Calculated properties

* BaCF (space group C2/m), +1.2% biaxial strain parallel to (001): HSE06 calculated lowest direct band-gap energy E$_{dir}$ 4.732 eV
* MgCdSe$_2$ (space group R3m): HSE06 calculated lowest direct band-gap energy E$_{dir}$ 2.295 eV
* rock-salt YN (space group Fm-3m), +1.5% uniaxial strain along [001]: DD-RSH-CAM calculated lowest direct band-gap energy E$_{dir}$ 1.551 eV; vs experimental value: unstrained YN (Fm-3m): smallest direct gap = 1.45 eV (powder, optical absorption edge)
* Cu$_2$GaBS$_4$ (space group I-4): WC calculated lowest direct band-gap energy E$_{dir}$ 1.714 eV
* GaAlPAs (space group Pmm2), at 6 GPa: GW (G₀W₀@r²SCAN) calculated lowest direct band-gap energy E$_{dir}$ 2.147 eV
* zincblende MgTe, +0.8% biaxial strain parallel to (001): HSE06 calculated lowest direct band-gap energy E$_{dir}$ 3.199 eV; vs experimental value: unstrained MgTe (F-43m): band gap = 3.6 eV
* Li2SrSnSe4 (space group I-42m): B3PW91 calculated lowest direct band-gap energy E$_{dir}$ 3.032 eV
* Ga2Al3N5 (space group I4/mmm), at 2 GPa: HSE06 calculated lowest direct band-gap energy E$_{dir}$ 4.353 eV; vs experimental value: Ga2Al3N5 (alloy, P63mc): band gap = 5.0 eV (film, 10 K, band-edge photoluminescence peak)
* ZnSe (space group P4$_2$/mnm): PBEsol calculated lowest direct band-gap energy E$_{dir}$ 1.376 eV; vs experimental value: ZnSe (F-43m): band gap = 2.7 eV (bulk)
* GaAl$_4$As$_3$Sb$_2$ (space group I-4m2), (100) face, 6.2 Å thick: HSE06 calculated lowest direct band-gap energy E$_{dir}$ 0.857 eV
* CsK3H4 (space group I4/mmm), at 3 GPa: DD-r²SCANH calculated lowest direct band-gap energy E$_{dir}$ 4.973 eV
* MgTiRhIn (space group F-43m), on the lattice of MgTiRhAl: DD-r²SCANH calculated lowest direct band-gap energy E$_{dir}$ 1.682 eV
* CsRb$_4$F$_5$ (space group C2/m): optPBE-vdW calculated lowest direct band-gap energy E$_{dir}$ 5.634 eV
* BeZnSTe (space group R3m), +1.6% axial strain in the [0001] direction: PBEsol calculated lowest direct band-gap energy E$_{dir}$ 0.767 eV
* Cd$_4$Zn$_2$S$_3$Te$_3$ (space group Cm), -0.5% biaxial strain parallel to (001): HSE06 calculated lowest direct band-gap energy E$_{dir}$ 1.006 eV, ΔE vs. the undeformed cell 0.559 meV/atom, mean in-plane stress (negative in compression) -0.483 GPa
* InS (space group Pnnm), (100) plane strained biaxially by +1%, remaining dimensions unchanged: r²SCAN+rVV10 calculated lowest direct band-gap energy E$_{dir}$ 1.947 eV; vs experimental value: unstrained InS (orthorhombic, Pnnm): smallest direct gap = 2.58 eV (single crystal, 10 K, optical absorption)
* InAlTe2 (space group R3m), (11-20) surface, 4.1 Å film: HSE06 calculated lowest direct band-gap energy E$_{dir}$ 1.219 eV
* NOCl (space group Pnma), at 2 GPa: r²SCANh calculated lowest direct band-gap energy E$_{dir}$ 2.749 eV
* CdSc2SnO6 (space group R3), +0.5% uniaxial strain along [0001]: GLLB-SC calculated lowest direct band-gap energy E$_{dir}$ 4.949 eV
* In$_4$Ga$_3$Sb$_7$ (space group R3m): HISS calculated lowest direct band-gap energy E$_{dir}$ 0.370 eV
* MgHg$_4$STe$_4$ (space group I-4m2), at 4.5 GPa: HISS+SOC calculated lowest direct band-gap energy E$_{dir}$ 0.813 eV
* Cs2Ca2AsSb (space group P4mm), on the lattice of Cs2Sr2AsSb: SCAN+rVV10 calculated lowest direct band-gap energy E$_{dir}$ 1.777 eV
* chalcostibite CuSbS$_2$, -0.8% axial strain in the [010] direction: RS-DDH calculated lowest direct band-gap energy E$_{dir}$ 1.575 eV; vs experimental value: unstrained CuSbS2 (orthorhombic chalcostibite, Pnma): smallest direct gap = 1.41 eV (powder, UV-VIS-NIR diffuse reflectance)
* MgHg$_3$STe$_3$ (space group Amm2): HSE06 calculated lowest direct band-gap energy E$_{dir}$ 0.349 eV